Calculated properties

With DFT-PBEsol, we obtain for auricupride (AuCu₃) a mean linear thermal expansion coefficient at 300 K of 13.64 10⁻⁶/K, a mean Grüneisen parameter at 300 K of 2.244, a heat capacity at constant pressure at 300 K of 98.60 J/(mol K) and an entropy at 298.15 K of 143.08 J/(mol K). In experiments on it, the linear thermal expansion coefficient is 15.9 10⁻⁶/K (Cu3Au I, ordered, 293 K), the heat capacity is 24.5 J/(mol K) for Cu0.75Au0.25 (298.15 K, isothermal calorimetry) and the standard entropy is 37.15 J/(mol K) for Cu0.75Au0.25 (S(298.15 K) - S(0) from isothermal calorimetry).